{"compound": "beryllium cadmium mercury selenide (BeCdHgSe3)", "space_group": "P3m1", "method": "LDA (VWN)", "remark": "doubtful: the gap is so narrow that the bands may be crossed or inverted", "theoretical band gap Eg [eV]": 0.11}
{"compound": "Au-In compound Au5In2", "space_group": "Cccm", "method": "r²SCAN", "theoretical band gap Eg [eV]": 0.00}
{"compound": "scandium nickel germanide (Sc3Ni6Ge2)", "space_group": "Im-3m", "method": "r²SCAN", "theoretical band gap Eg [eV]": 0.00}
{"compound": "ordered Hf0.2Ti0.8SeTe", "space_group": "P3m1", "method": "HSE", "theoretical band gap Eg [eV]": 0.00}
{"compound": "sodium lanthanum titanate", "space_group": "P4/mmm", "method": "r²SCAN", "theoretical band gap Eg [eV]": 2.41}
{"compound": "RbAg2Zn2Br7", "space_group": "R32", "method": "HSE", "theoretical band gap Eg [eV]": 3.98}
{"compound": "C10H15ClN4OSZn", "space_group": "P-1", "method": "r2SCAN+rVV10", "theoretical band gap Eg [eV]": 2.08}
{"compound": "HfTi2V6Mn3", "space_group": "Immm", "system": "-3.6% biaxial strain in the (001) plane, other dimensions held", "method": "r2SCAN+rVV10+SOC", "theoretical band gap Eg [eV]": 0.00}
{"compound": "lead zirconium oxide (PbZrO4)", "space_group": "P2/c", "method": "DD-RSH-CAM with spin-orbit coupling", "theoretical band gap Eg [eV]": 4.09}
{"compound": "Ba2CrPuO6", "space_group": "Fm-3m", "method": "r2SCAN+U", "theoretical band gap Eg [eV]": 0.99}
{"compound": "C4H3N3", "space_group": "Pc", "system": "at 6 GPa", "method": "RS-DDH", "theoretical band gap Eg [eV]": 6.33}
{"compound": "cadmium osmium oxide (CdOsO4)", "space_group": "Cmmm", "method": "r²SCAN", "theoretical band gap Eg [eV]": 0.47}
{"compound": "Zr3WN6", "space_group": "Cmc21", "method": "HSE", "theoretical band gap Eg [eV]": 2.60}
{"compound": "Zr-Ga-Al compound ZrGaAl2", "space_group": "P4/mmm", "method": "HSE", "theoretical band gap Eg [eV]": 0.00}
{"compound": "barium strontium arsenide (Ba2SrAs)", "space_group": "R3m", "method": "r2SCAN+rVV10", "theoretical band gap Eg [eV]": 0.00}
{"compound": "BaTiAs2O8", "space_group": "P-3", "system": "+3% biaxial strain parallel to (0001)", "method": "HSE", "theoretical band gap Eg [eV]": 4.45}
{"compound": "RaFeTeO6", "space_group": "P312", "method": "r2SCAN+U", "theoretical band gap Eg [eV]": 0.36}
{"compound": "C8H12Br2O4", "space_group": "P2_1/c", "method": "HSE", "theoretical band gap Eg [eV]": 5.69}
{"compound": "CuAgSb2O4", "space_group": "P1", "method": "GGA-PBEsol", "remark": "doubtful: it relaxed to a cell whose proportions differ from the given one's by over 8%", "theoretical band gap Eg [eV]": 1.15}
{"compound": "chalcopyrite copper indium selenide", "space_group": "I-42d", "method": "SOGGA", "theoretical band gap Eg [eV]": 0.00, "experiment": "band gap = 1.04 eV (chalcopyrite, 300 K)"}
{"compound": "sodium neptunium oxide (Na2NpO3)", "space_group": "C2/m", "method": "HSE", "theoretical band gap Eg [eV]": 3.34}
{"compound": "lithium nitridoferrate(II)", "space_group": "Immm", "method": "vdW-DF2", "remark": "doubtful: this method may have relaxed the cell to another structure than the given one", "theoretical band gap Eg [eV]": 0.00}
{"compound": "caesium iodide", "space_group": "Fm-3m", "method": "G0W0 with spin-orbit coupling", "theoretical band gap Eg [eV]": 6.20, "experiment": "CsI (Pm-3m): band gap = 6.4 eV (host lattice of activated phosphor)"}
{"compound": "γ-titanium monoaluminide", "space_group": "P4/mmm", "method": "rMS-RPBEl", "theoretical band gap Eg [eV]": 0.00, "experiment": "TiAl (phase not stated): band gap = 0 eV (metallic, no gap)"}
{"compound": "iron mononitride", "space_group": "F-43m", "method": "HSE", "theoretical band gap Eg [eV]": 1.44}
{"compound": "Rh-Pt compound Rh3Pt", "space_group": "I4/mmm", "system": "(100)-oriented surface, t_film = 3.8 Å", "method": "r2SCAN+D3(BJ)-ATM", "theoretical band gap Eg [eV]": 0.00}
{"compound": "Ag4Zn2InGa", "space_group": "Cmmm", "method": "SCAN", "theoretical band gap Eg [eV]": 0.00}
{"compound": "Sr-Pd-Pt compound SrPd3Pt2", "space_group": "P6/mmm", "method": "r²SCAN", "theoretical band gap Eg [eV]": 0.00}
{"compound": "CdI2-type hafnium(IV) selenide", "method": "r²SCAN", "theoretical band gap Eg [eV]": 0.88, "experiment": "band gap = 1.0 eV (295 K, scanning tunnelling spectroscopy)"}
{"compound": "Ba3Fe2TeO9", "space_group": "P6_3mc", "method": "HSE", "theoretical band gap Eg [eV]": 3.85}
{"compound": "rubidium lanthanum promethium selenide (Rb2LaPmSe4)", "space_group": "P2/m", "method": "r2SCAN+rVV10", "remark": "4f levels left out", "theoretical band gap Eg [eV]": 2.35}
{"compound": "ordered Cd0.5Zn0.5Sn0.5Ge0.5Se2", "space_group": "Pm", "method": "GW (G0W0 from r2SCAN)", "remark": "doubtful: differences from other cells or methods may come from unequal k-meshes, smearings or other settings", "theoretical band gap Eg [eV]": 1.13}